Simulation summary

At the GGA-PBEsol level, WRhO4 (Cmmm) (remark: doubtful) shows a calculated energy gap of 0.00 eV.
According to HSE06 hybrid DFT, CsZn2TlSb2 (P-3m1) has a calculated energy gap of 0.69 eV.
According to M05, MgZn5S6 (C222) (-2% axial strain in the [001] direction) has a calculated energy gap of 4.43 eV.
According to HSE06 hybrid DFT, WCo7 (Fm-3m) (+1% isotropic strain within the (001) plane) has a calculated energy gap of 0.00 eV.
At the HSE06 hybrid DFT level, Li3SbTe4 (Cmmm) shows a calculated energy gap of 0.00 eV.
At the r2SCAN meta-GGA level, CaVO3 (C2/m) shows a calculated energy gap of 0.00 eV.
According to r2SCAN meta-GGA, RuAl (I4_1/amd) (at the lattice parameters of RuPt) has a calculated energy gap of 0.00 eV. Measurements on unstrained RuAl (Pm-3m) find a band gap of 0 eV (metallic, no gap).
At the HSE06 hybrid DFT level, Ag2BeSnTe4 (I-4) shows a calculated energy gap of 1.18 eV.